- chalcopyrite CuInS2 (I-42d): GGA-PBEsol (remark: doubtful: the gap is so narrow that the bands may be crossed or inverted) computed smallest direct gap 0.022 eV; vs lab value: band gap 1.39 eV (powder, diffuse reflectance)
- wurtzite ZnS (#186), uniaxial strain ∥ [0001]: +2.4%: HSE06@PBE computed smallest direct gap 3.305 eV; vs lab value: unstrained ZnS (2H, P63mc): band gap 3.91 eV (2 K, gap at Gamma)
- rhombohedral GeTe: SCAN computed smallest direct gap 0.467 eV
- antifluorite Li2Se (#225), external pressure of 6 GPa: HSE06@PBE computed smallest direct gap 5.105 eV
- LiC (#71): GW (G0W0 from PBE) computed smallest direct gap 5.596 eV
- Cd2Pb2S3Se (P3m1), on the lattice of Cd2Hg2S3Se: PBE0 computed smallest direct gap 2.722 eV
- CaCl2-type CaBr2 (Pnnm): PBE0@PBE computed smallest direct gap 6.764 eV
- In2S3 (Cc): HSE06@PBE computed smallest direct gap 2.520 eV; vs lab value: In2S3 (β, tetragonal, spinel type, I41/amd): smallest direct gap 2.03 eV
- C (#227): rSCAN computed smallest direct gap 5.857 eV; vs lab value: smallest direct gap 7.06 eV (extrapolated to 0 K, by spectroscopic ellipsometry, on type IIa diamond, or 7.14 eV by another analysis of the spectra)
- zincblende BeTe, (001)-plane biaxial strain: +1.6%: GW (G0W0 from PBE) computed smallest direct gap 4.532 eV; vs lab value: unstrained BeTe (F-43m): smallest direct gap 4.2 eV
- periclase (MgO), (001) facet, 10.5 Å thick film: HSE03 computed smallest direct gap 4.733 eV; vs lab value: bulk MgO (Fm-3m): band gap 7.7 eV (approximate)
- zincblende GaN (#216), (110)-plane biaxial strain: +3%: GW (G0W0 from PBEsol) computed smallest direct gap 2.287 eV; vs lab value: unstrained GaN (zincblende, F-43m): band gap 3.3 eV (0 K, direct)